Calculated properties

compound & symmetry & case & functional & result & expt. \\
\hline
ZnCrO$_4$ & Cmcm & - & HSE06 & calculated smallest valence-to-conduction band separation at the same k-point 3.34 eV & - \\
CuFeSe$_2$ & P-42m & - & r2SCAN+rVV10 & maximum local magnetic moment 3.25 Bohr magnetons; saturation magnetization 0.00 T & - \\
Zr$_2$Cu$_3$Be$_{14}$ & R32 & - & r2SCAN & magnetic moment 0.00 μB per atom & - \\
NbVB & P3m1 & - & AM05 & electronic density of states near the Fermi level (within about 0.2 eV) 0.784 states/eV per atom; average v$_F$ 3.208 10⁵ m/s & - \\
KLi2Bi & Fm-3m & - & r2SCAN+rVV10 & magnetic moment 0.00 μB per atom & - \\
rutile-type IrO$_2$ & - & - & PET-MAD-S 1.6 (machine-learned potential) & cell volume per atom 10.6 Å³/atom & volume 10.68 Å³/atom (diffraction) \\
Ti$_3$Pt$_5$ & Ibam & - & r2SCAN & solar absorptance of a flat surface 45 %; −Re(ε)/Im(ε) at a wavelength of 633 nm 0.00; reflectance at 633 nm 52 %; visible light transmission (VLT) at 10 nm film thickness 17 %; polarization contrast in reflectance at 633 nm 3 points; intermediate principal plasma energy normalized to the largest 0.87 & - \\
Cu$_3$AuB$_4$Se$_8$ & P-4 & - & r2SCAN+rVV10 & heat of formation -0.12 eV atom⁻¹ & - \\
CrOF & P4$_2$/mmc & - & r2SCAN+rVV10 & theoretical density 4.12 g cm⁻³; E$_{compound}$ − E$_{competing}$ phases 85 meV per atom; cohesive energy E$_c$ 5.18 eV atom⁻¹ & - \\
LiF & - & - & PBE+D3 & calculated smallest valence-to-conduction band gap at the same k-point 9.167 eV & band gap 13.6 eV (direct) \\
Li$_2$PtH$_6$ & Fm-3m & - & r2SCAN & calculated smallest valence-to-conduction band separation at the same k-point 4.90 eV & - \\
CaMg$_2$As$_2$ & P-3m1 & pressurized to 4 GPa & PBEsol & unit cell dimension a 4.256 Å; c 6.847 Å; theoretical density 3.688 g cm⁻³; average nearest-neighbor distance 2.669 Å; minimum first-shell distance around As 2.594 Å; distance from arsenic to the furthest atom in its first coordination sphere 2.969 Å & CaMg2As2 (Al2CaSi2 type, P-3m1) at ambient pressure: a = 4.34, c = 7.13 Å (X-ray diffraction), density 3.4 g/cm³ (X-ray density) \\